Simulation summary

[PET-MAD-S 1.6 (machine-learned potential)] InSi (Cmcm): volume = 22.1 Å^3/atom
[r2SCAN meta-GGA] CdMoN2 (P6_3mc), under uniaxial strain of -1.5% in the [0001] direction: volume = 11.9 Å^3/atom
[r2SCAN meta-GGA] CsHf10CoZn3Bi4 (P4mm): volume = 24.6 Å^3/atom
[r2SCAN meta-GGA] K2ZrW3O12 (R-3m): volume = 15.7 Å^3/atom
[r2SCAN meta-GGA] Cd2Ge7O16 (P-4b2): volume = 11.9 Å^3/atom [experimental value: volume 11.85 Å³/atom (diffraction)]
[r2SCAN meta-GGA] Ag2CdSnS2Se2 (P1): volume = 26.5 Å^3/atom
[r2SCAN meta-GGA] LaAuAl (Pnma): volume = 23.1 Å^3/atom
[r2SCAN+rVV10] CsIClF (R3m): volume = 31.0 Å^3/atom
[PET-OMat-S (machine-learned potential)] MnPd8 (I4/mmm): volume = 15.2 Å^3/atom
[AM05] Cd2SnSSe2 (P-3m1): volume = 23.1 Å^3/atom
[r2SCAN meta-GGA] Cs2Zn3AcF12 (R-3m): volume = 16.2 Å^3/atom
[SevenNet-0 (machine-learned potential)] Ce2PtRh5B2 (I4/mmm): volume = 15.5 Å^3/atom
[GGA-PBE] Ba4Ru3O10 (Cmce): volume = 15.1 Å^3/atom
[r2SCAN meta-GGA] Nb6GeC3 (P2_1/m): volume = 13.9 Å^3/atom
[r2SCAN meta-GGA] CsSr(CO3)2 (C2/c): volume = 16.8 Å^3/atom
[r2SCAN meta-GGA] AgAu4Zn3 (I4/mmm): volume = 16.1 Å^3/atom
[revTPSS] FeIr5 (C2/m): volume = 13.6 Å^3/atom
[r2SCAN meta-GGA] MgWPt6 (P4/mmm): volume = 15.2 Å^3/atom
[r2SCAN meta-GGA] zinc blende InSb: volume = 35.3 Å^3/atom [experimental value: volume 33.85 Å³/atom (diffraction)]
[r2SCAN+rVV10] NbO(SeO3)F (P1): volume = 13.9 Å^3/atom
[r2SCAN+rVV10] SrPd2P2 (I4/mmm): volume = 17.4 Å^3/atom [experimental value: volume 17.48 Å³/atom (diffraction)]
[r2SCAN meta-GGA] MgBeAl4Si2N8 (Pm): volume = 9.9 Å^3/atom
[r2SCAN meta-GGA] LiSc2MgZn2Ga4Al14 (P4mm): volume = 16.4 Å^3/atom
[GGA-PBEsol] HfAl3 (Fmmm): volume = 16.9 Å^3/atom